First-principles data

Crystal & Space group & Case & Method & Result & measured \\
\hline
zinc-blende GeC & F-43m & - & DFT (r2SCAN) & alloy formation energy referenced to the Fd-3m phases of germanium and carbon 326.6 meV per atom & - \\
YTiB4 & P6/mmm & - & DFT (r2SCAN) & electrical resistivity due to phonon scattering at 300 K in the direction of highest conductivity, calculated with r²SCAN 7.20 uOhm cm & - \\
cobalt palladium nickel germanide (CoPdNi$_{2}$Ge$_{4}$) & Pm, #6 & - & MACE-MPA-0 (machine-learned potential) & frequency of the lowest Γ-point optical mode (negative values denote imaginary frequencies) 94.56 cm⁻¹ & - \\
strontium cadmium arsenide (SrCd$_{2}$As$_{2}$) & C2/m, #12 & - & PET-OMAD-S (machine-learned potential) & bulk modulus B$_{0}$ 52 GPa & - \\
alpha-SnSe & Pnma, #62 & 2D slab, 3-layer-thick film & optB86b-vdW & cleavage energy 0.6 J/m2 & - \\
zinc oxide (ZnO) & - & under biaxial strain of -1% in the (0001) plane & DFT (r2SCAN) & calculated minimum direct energy gap 1.213 eV & unstrained ZnO (P63mc): band gap 3.34 eV \\
Mo-Tc-Rh compound MoTcRh$_{2}$ & I-4m2, #119 & - & DFT (PBEsol) & density ρ 11.84 g/cc; D(E$_{F}$) 1.01 per eV per atom & - \\
Pt-Zn compound Pt$_{7}$Zn & Fm-3m, #225 & - & DFT (r2SCAN) & E$_{f}$ -0.2 eV per atom & - \\
LiOH & P4/nmm & - & r²SCAN+rVV10 & energy of exfoliation 20.1 meV/Å² & - \\
rubidium sodium silver antimonide (RbNa$_{2}$Ag$_{3}$Sb$_{2}$) & R-3m, #166 & - & r²SCAN+rVV10 & net magnetization 0.0 Bohr magnetons per atom & - \\
cubic ReO$_{3}$ & - & under 15 GPa & SevenNet-0 (machine-learned potential) & frequency of the lowest Γ-point optical mode (negative values denote imaginary frequencies) 96.78 cm⁻¹ & - \\
cubic CsCdCl$_{3}$ & - & under 0.5 GPa & PET-OMat-S (machine-learned potential) & V/N 30 Å3/atom & CsCdCl3 (Pm-3m) at ambient pressure: volume 28.12 Å³/atom (diffraction) \\
Au$_{2}$BrCl & Pmma, #51 & temperature: 300, carriers: holes, doping: 19 & DFT (r2SCAN) & hole mobility μ$_{h}$ at 300 K along the second-highest-mobility axis (AMSET) 53 cm²/(V s); relative contribution of polar optical phonons to hole scattering in the pure crystal at 300 K 90 %; AMSET-calculated mobility at 300 K for a hole concentration of 10¹⁹ cm⁻³ 48 cm²/(V s); hole conductivity σ$_{p}$ from AMSET (10¹⁹ holes/cm³, 300 K) 77 S/cm; valence-band deformation potential 2.1 eV; clamped-ion permittivity ε$_{∞}$ used for AMSET transport calculations 5.4 & - \\
magnesium zinc chromium oxide (MgZnCr$_{2}$O$_{8}$) & C2/m, #12 & - & DFT (r2SCAN) & net magnetization 0.0 Bohr magnetons per atom & - \\
L12 PtCu$_{3}$ & - & uniaxial strain ∥ [001]: +2.4% & PET-OMat-S (machine-learned potential) & frequency of the lowest Γ-point optical mode (negative values denote imaginary frequencies) 127.8 cm⁻¹ & - \\
HfSTe & F-43m, #216 & - & PET-OMAD-S (machine-learned potential) & bulk modulus B$_{0}$ 37 GPa & - \\